Calculated properties

When NbSb$_{2}$ [#12] is calculated with PET-OMAD-S (machine-learned potential), the mean atomic volume is 22.2 Å³/atom. As measured, it has a volume of 22.35 Å³/atom (diffraction). When MoSe$_{2}$S$_{2}$ [#148] is calculated with r2SCAN, the formation enthalpy is -0.22 eV/atom. When VFeSb [F-43m] (at 8 GPa) is calculated with HSE06, the theoretical direct gap E$_{g}$,dir is 2.188 eV. When MnFe3 [P63/mmc] (no spin) is calculated with PBE, the crystallographic density D$_{x}$ is 8.97 g/cm3, the cohesive energy E$_{c}$ is 4.62 eV/atom and the DOS(E$_{F}$) is 1.16 per eV per atom. When RuCrSr$_{2}$O$_{6}$ [#36] is calculated with r2SCAN+U, the crystallographic density D$_{x}$ is 5.68 g/cm3 and the E$_{compound}$ − E$_{competing}$ phases is 31 meV per atom. We ran PBEsol on YNaS$_{2}$ [#166] (remark: without LO-TO splitting) and found that its highest Γ-point phonon frequency is 272 cm⁻¹. In the lab, it shows a highest zone-centre phonon of 279 cm⁻¹ (powder, Raman). We ran BLYP on Al$_{2}$Ta$_{5}$C$_{3}$ [#166] and found that its theoretical energy gap is 0.00 eV. When IrHg2 [P4/mmm] is calculated with r2SCAN, the mean atomic volume is 21.7 Å³/atom. We ran r2SCAN on Ta$_{3}$ZrC$_{4}$ [#47] and found that its a-axis length is 3.195 Å, its lattice parameter b is 4.516 Å, its c is 6.406 Å, its crystallographic density D$_{x}$ is 12.25 g/cm3 and its ⟨d$_{NN}$⟩ is 2.242 Å. When rutile GeO$_{2}$ [#136] (+4.5% biaxial strain in the (100) plane) is calculated with PBE, the theoretical direct gap E$_{g}$,dir is 1.045 eV. Experiment gives unstrained GeO2 (rutile, P42/mnm) a band gap of 4.6 eV (single crystal, spectroscopic ellipsometry). When ZrSiC2 [P3m1] is calculated with LDA, the formation enthalpy is -0.01 eV/atom. When CsCl-type RuGa is calculated with PET-OMAD-S (machine-learned potential), the bulk modulus B$_{0}$ is 206 GPa. When Nb$_{3}$Sb [#223] (-1.2% uniaxial strain along [001]) is calculated with PBE, the mean atomic volume is 18.6 Å³/atom. As measured, unstrained Nb3Sb (Pm-3n) has a volume of 18.19 Å³/atom (diffraction). We ran PBEsol on ScGeH [#63] and found that its ω$_{ln}$ is 27.9 meV, its London penetration depth λ$_{L}$ in the clean limit is 63 nm, its coherence length ξ of the defect-free superconductor is 1658 nm and its electron–phonon coupling constant times mean square phonon energy is 1012 meV². When Si$_{17}$N$_{21}$ [#12] is calculated with DD-r2SCANH, the theoretical energy gap is 3.91 eV. When LiBH$_{4}$ [#198] is calculated with r2SCAN, the formation enthalpy is -0.36 eV/atom. Experimentally, LiBH4 (Pnma) has a formation enthalpy of -184.7 kJ/mol (298 K).